cubic BaF2: theory against experiment

Electronic dielectric constant: experiment: 2.15 (fluorite, 298 K); 2.16; 2.17 (fluorite, 298 K) | calculated: r2SCAN0 2.16; r2SCAN with spin-orbit coupling, by independent particles and with the shift to HSE06's gap, on the r2SCAN structure 2.26; GGA-PBE 2.329; DFT-LDA 2.372; r2SCAN with independent particles and G0W0's gap, on the r2SCAN structure 2.14; RPBE 2.27; PW91 2.317; PBE0 2.19; HSEsol 2.25; revPBE 2.28; GGA-PBEsol 2.405; HSE06 hybrid DFT 2.2; r2SCAN shifted to the HSE06 gap 2.26; r2SCAN meta-GGA 2.27
Lattice constant a: experiment: 6.2 Å (298 K); 6.19 Å; 6.2 Å (fluorite type); 6.196 Å (fluorite, 298 K) | calculated: vdW-DF2 6.323 Å; rev-vdW-DF2 6.192 Å; SCAN 6.179 Å; HSE06 hybrid DFT 6.207 Å; HSEsol 6.127 Å; PBE0 6.205 Å; DFT-LDA 6.045 Å; optB88-vdW 6.196 Å; GGA-PBEsol 6.164 Å; LAK 6.226 Å; B3LYP 6.265 Å; GGA-PBE 6.272 Å; r2SCAN meta-GGA 6.187 Å; AM05 6.178 Å
Transverse speed of sound: experiment: 2.28 km/s (fluorite, polycrystal); 2.284 km/s (fluorite, 298 K, Hill average, pulse superposition) | calculated: DFT-LDA 2.283 km/s; GGA-PBE 2.244 km/s; PET-OMAD-S (machine-learned potential) 2.108 km/s; r2SCAN meta-GGA 2.287 km/s; HSE06 hybrid DFT 2.295 km/s; PET-MAD-S 1.6 (machine-learned potential) 2.404 km/s; SevenNet-0 (machine-learned potential) 2.361 km/s; MACE-MPA-0 (machine-learned potential) 2.201 km/s; HISS 2.345 km/s; WC 2.288 km/s; GGA-PBEsol 2.266 km/s
LO phonon: experiment: 319 cm⁻¹ (fluorite) | calculated: HSEsol 347 cm⁻¹; GGA-PBE 323 cm⁻¹; r2SCAN meta-GGA 340 cm⁻¹; r2SCAN0 348 cm⁻¹; HSE06+D3 347 cm⁻¹; DFT-LDA 353 cm⁻¹; r2SCAN+rVV10 347 cm⁻¹; HSE06 hybrid DFT 336 cm⁻¹; GGA-PBEsol 337 cm⁻¹; r2SCANh 344 cm⁻¹; PBE0 337 cm⁻¹; r2SCAN+D3 344 cm⁻¹; PBE+D3 330 cm⁻¹; r2SCAN+D4 343 cm⁻¹
Shear modulus: experiment: 25.1 GPa (frankdicksonite, 298 K) | calculated: optB86b-vdW 24.4 GPa; GGA-PBEsol 25.94 GPa; B3LYP 25.1 GPa; HSE06 hybrid DFT 25.65 GPa; HSE06+D3 26.1 GPa; MACE-MPA-0 (machine-learned potential) 22.55 GPa; DFT-LDA 27.08 GPa; GGA-PBE 23.78 GPa; r2SCAN0 26.8 GPa; optB88-vdW 24.5 GPa; HSEsol 27.3 GPa; RPBE 21.5 GPa; PBE0 25.8 GPa; r2SCAN meta-GGA 26 GPa
Static dielectric constant: experiment: 7.32 (292 K, 500 Hz to 100 GHz); 7.33 (fluorite) | calculated: HSE06 hybrid DFT 8.34; PBE0 8.22; DFT-LDA 7.382; r2SCAN+rVV10 7.36; RPBE 10.8; GGA-PBE 8.779; GGA-PBEsol 8.334; HSEsol 7.81; BLYP 8.99; r2SCANh 7.52; B3LYP 8.18; r2SCAN meta-GGA 7.7; r2SCAN+D4 7.59; r2SCAN+D3 7.52
Entropy at 300 K: experiment: 96.4 J/(mol K) (standard entropy, 298 K); 23.03 cal/(mol K) (standard entropy, 298 K); 96.7 J/(mol K) (standard entropy, 298.15 K); 96.39 J/(mol K) (standard entropy, 298.15 K, evaluated compilation) | calculated: PET-OMAD-S (machine-learned potential) 98.94 J/(K mol BaF2); GGA-PBEsol 95.43 J/(K mol BaF2); DFT-LDA 91.08 J/(K mol BaF2)
Debye temperature: experiment: 282 K (from elastic constants, ultrasonic elastic constants at low temperature); 280.8 K (fluorite, 298 K, from elastic constants, from room-temperature elastic constants); 283 K (cubic) | calculated: r2SCAN meta-GGA 281.6 K; HISS 288.6 K; PET-MAD-S 1.6 (machine-learned potential) 295.6 K; MACE-MPA-0 (machine-learned potential) 266.7 K; HSE06 hybrid DFT 281.7 K; GGA-PBE 272.7 K; DFT-LDA 287.4 K; GGA-PBEsol 282.1 K; PET-OMAD-S (machine-learned potential) 262.1 K; WC 283.4 K; SevenNet-0 (machine-learned potential) 287.1 K
C44: experiment: 25.4 GPa (single crystal, 300 K, adiabatic); 25.3 GPa (293 K) | calculated: HSE06+D3 26.3 GPa; HSE06 hybrid DFT 25.3 GPa; BLYP 22.4 GPa; vdW-DF2 22.7 GPa; MACE-MPA-0 (machine-learned potential) 22.6 GPa; rVV10 25.1 GPa; r2SCAN meta-GGA 26.2 GPa; B3LYP 24.7 GPa; r2SCANh 26.6 GPa; GGA-PBE 23.23 GPa; DFT-LDA 28.61 GPa; r2SCAN+D4 26.5 GPa; PBE0 25.6 GPa; RPBE 19.5 GPa
Volume: experiment: 19.86 Å³/atom (diffraction) | calculated: PET-OMAD-S (machine-learned potential) 19.45 Å³/atom; GGA-PBEsol 19.27 Å³/atom; BLYP+D3 20.43 Å³/atom; PET-MAD (a learned potential that was trained on r2SCAN), at its own relaxed structure and not DFT's 19.77 Å³/atom; PBEsol+D3 19.22 Å³/atom; vdW-DF-C09 18.99 Å³/atom; rVV10 19.97 Å³/atom; r2SCAN meta-GGA 19.81 Å³/atom; r2SCAN+SOC 19.8 Å³/atom; GGA-PBE 20.53 Å³/atom; LAK 20.05 Å³/atom; DFT-LDA 18.49 Å³/atom; PBE0 19.9 Å³/atom; vdW-DF3-opt2 19.62 Å³/atom